{"formula": "Na4IrSbO6", "sg": "C2", "xc": "r²SCAN", "conduction-band effective mass [m_0]": 0.50}
{"formula": "Br8Fe2Nb", "sg": "C2/m", "xc": "r2SCAN+U+rVV10", "spacing between the uppermost valence band and the next one of like spin [eV]": 0.57}
{"formula": "AlHfMg14", "sg": "Amm2", "xc": "r²SCAN", "interband imaginary permittivity ε″ at 0.5 eV": 165, "interband imaginary permittivity ε″ at 0.75 eV": 107, "interband imaginary permittivity ε″ at 1 eV": 64, "interband imaginary permittivity ε″ at 1.25 eV": 47, "interband imaginary permittivity ε″ at 1.5 eV": 33, "interband imaginary permittivity ε″ at 2 eV": 17}
{"formula": "(01-1)-oriented ordered Sb2Se2.25S0.75 surface", "sg": "P-1", "case": "top layer 2 Se, then 2 Se", "xc": "r2SCAN+rVV10", "E_surf [J m⁻²]": 0.27}
{"formula": "Ag2Th2N2TeSe", "sg": "P4mm", "xc": "r²SCAN", "volumetric mass density [g/cm^3]": 9.01, "crystal binding energy relative to isolated atoms [eV per atom]": 5.39}
{"formula": "BiOSbSr4", "sg": "I4mm", "xc": "r2SCAN+rVV10 and r2SCAN", "electron–LO-phonon coupling constant αe": 0.960, "binding energy of the electron polaron [meV]": 23, "electron polaron effective mass [m_0]": 0.29, "Fröhlich α (holes)": 1.24, "Eb (hole polaron) [meV]": 29, "h⁺ polaron eff. mass [m_0]": 0.53}
{"formula": "F12NiRh2", "sg": "P-1", "xc": "r2SCAN+U+rVV10", "remark": "without LO-TO splitting", "highest-frequency Γ mode without LO–TO splitting [1/cm]": 716}
{"formula": "Ga7Pd2Sc3", "sg": "Cmmm", "xc": "r²SCAN", "ρλ product along the least favorable axis [×10⁻¹⁶ Ω m²]": 34.7}
{"formula": "WOBr4", "sg": "I4", "xc": "r2SCAN+rVV10", "average Bader volume of W [Å3]": 11.4, "average Bader volume of O [Å3]": 13.2, "average Bader volume of Br [Å3]": 33.1}
{"formula": "CoFe5Rh2", "sg": "P4/mmm", "xc": "MACE-MPA-0 (machine-learned potential)", "polycrystalline transverse sound velocity [km s⁻¹]": 3.116, "Debye temperature (elastic) [K]": 444.3}
{"formula": "Ti3Co2PtSi3", "sg": "Cm", "case": "+3% uniaxial strain along [001]", "xc": "GGA-PBEsol", "near-Fermi-level density of states (DOS, window half-width ≈ 0.2 eV) [states/eV per atom]": 0.711, "strain energy [meV/atom]": 6.379, "applied uniaxial stress (σ > 0 for tension) [GPa]": 4.820}
{"formula": "Pd2Si", "sg": "I4/mmm", "observed": "Pd2Si (P-62m): volume = 13.94 Å³/atom (diffraction)", "xc": "TM", "atomic volume [Å^3/atom]": 15.1}
{"formula": "AlN", "case": "Ge_N defect, 1 in 24", "xc": "r2SCAN+rVV10", "remark": "doubtful: it includes the strain energy of another functional's geometry", "energy of substitution [eV]": 9.16}
{"formula": "ordered InAs0.5P0.5", "sg": "I-42d", "case": "O_P defect, in the growth that favours it most", "xc": "r2SCAN+rVV10 with HSE06 band edges", "E_form (EF at midgap) [eV]": 1.37}
{"formula": "Zn4V2O9", "sg": "P21", "case": "interstitial H", "xc": "r2SCAN with HSE06 band edges", "charge-state transition level (+/0) referenced to the VBM [eV]": 3.01, "charge-state transition level (+/0) under the CBM [eV]": 0.98}
{"formula": "N3TaZn2", "sg": "Cmc2_1", "case": "O_N defect, site 8b at 0.16 0.17 0.38", "xc": "HSE", "remark": "further charges may be stable", "charge-state transition level (+/-) referenced to the VBM [eV]": 3.32, "charge-state transition level (+/-) under the CBM [eV]": 0.17}
{"formula": "AuCu3La2", "sg": "Fmmm", "xc": "r²SCAN", "unscreened Drude plasma frequency ħω_p [eV]": 4.69, "minimum unscreened plasma energy over polarizations [eV]": 4.02, "lowest plasmon frequency [eV]": 11.62, "plasmonic FOM (−Re ε/Im ε) at 633 nm": 1.7, "absorptance averaged over the solar spectrum in the opaque limit [%]": 33, "daylight transmittance of a 10 nm film [%]": 51}
{"formula": "Ba2AgBi3", "sg": "Pmm2", "xc": "r2SCAN+rVV10", "NN Ag–Bi separation [Å]": 2.78, "distance between nearest bismuth atoms [Å]": 3.12, "NN Ba–Bi separation [Å]": 3.68}
{"formula": "F6NiSr", "sg": "R-3", "xc": "r²SCAN", "remark": "doubtful", "hole effective mass (harmonic mean over directions) [m_0]": 4.207}
{"formula": "P213 RuSi(110) on P31c Si3N4(10-10)", "xc": "r2SCAN+rVV10 with HSE06 band edges", "hole barrier from RuSi into Si3N4 [eV]": 2.16, "electron barrier from Si3N4 into RuSi [eV]": -3.28}
{"formula": "CeCl6CsNa", "sg": "P-31c", "xc": "r2SCAN+rVV10", "atomic volume [Å^3/atom]": 35.7}
{"formula": "Ca3P14Si8", "sg": "P2_1/c", "case": "N_P defect, site 4e at 0.42 0.68 0.72", "xc": "r2SCAN with HSE06 band edges", "charge-state transition level (0/2-) referenced to the VBM [eV]": 1.49, "charge-state transition level (0/2-) under the CBM [eV]": 0.04}
{"formula": "O4PdRb4", "sg": "C2/m", "xc": "r²SCAN", "NN Pd–O separation [Å]": 1.95, "NN Rb–O separation [Å]": 2.76}
{"formula": "ordered Mg0.2Zn0.8Ga", "sg": "C2/m", "xc": "r²SCAN", "spectral width of the hyperbolic regime [eV]": 0.00, "average interband contribution to Im(ε) in the 800–2500 nm range": 74}
{"formula": "Ni56B23Mo21 metallic glass", "xc": "r²SCAN", "remark": "a learned potential made the glass", "harmonic phonon specific heat at 100 K [J/g·K]": 0.201, "harmonic phonon specific heat at 150 K [J/g·K]": 0.281, "harmonic phonon specific heat at 200 K [J/g·K]": 0.331, "harmonic phonon specific heat at 250 K [J/g·K]": 0.363, "harmonic phonon specific heat at 300 K [J/g·K]": 0.384, "harmonic phonon specific heat at 400 K [J/g·K]": 0.409}
{"formula": "CoO6Sn2Zn", "sg": "R3", "xc": "GGA-PBEsol", "polycrystalline transverse sound velocity [km s⁻¹]": 2.657, "Debye temperature (elastic) [K]": 397.3}
{"formula": "NiO6PtRh2", "sg": "R3", "xc": "r2SCAN+U", "shear modulus G [GPa]": 99, "E [GPa]": 261}
{"formula": "ordered AuTe0.5S0.5", "sg": "Cm", "xc": "r2SCAN + spin-orbit coupling", "remark": "The undoped crystal's own electrons and holes change the coefficient by 10 μV/K or more up to 10²⁰ per cm³ at 300 K, up to 10²¹ at 600 K and up to 10²¹ at 900 K, and the second set's often at heavier doping and lower temperature too. Those values, of which some even have their sign reversed, hang on the overlap, and on giving electrons and holes the same relaxation time. r2SCAN can close a real gap. HSE06 gives these bands no gap", "intrinsic thermopower along the most conductive direction at 300 K [uV/K]": -8, "intrinsic thermopower along the most conductive direction at 600 K [uV/K]": -13, "intrinsic thermopower along the most conductive direction at 900 K [uV/K]": -18, "Seebeck coefficient S of the undoped material at 300 K along the axis of second-highest conductivity [uV/K]": -17, "Seebeck coefficient S of the undoped material at 600 K along the axis of second-highest conductivity [uV/K]": -27, "Seebeck coefficient S of the undoped material at 900 K along the axis of second-highest conductivity [uV/K]": -31}
{"formula": "CaGa2Rh2", "sg": "P4/mbm", "xc": "r²SCAN", "reflectance dip wavelength [nm]": 460, "reflectance R(λ_dip) [%]": 41}
{"formula": "NbTi2Zr", "sg": "Pmm2", "xc": "r²SCAN", "net magnetization [μB/atom]": 0.00}
{"formula": "In3Ni2Ti3", "sg": "P-62m", "xc": "SevenNet-0 (machine-learned potential)", "remark": "without LO-TO splitting", "highest-frequency Γ mode without LO–TO splitting [1/cm]": 213}
{"formula": "UH4C8O6", "sg": "P-1", "xc": "r2SCAN+rVV10", "average U vibrational frequency ωav [1/cm]": 138, "average H vibrational frequency ωav [1/cm]": 1668, "average C vibrational frequency ωav [1/cm]": 893, "average O vibrational frequency ωav [1/cm]": 470}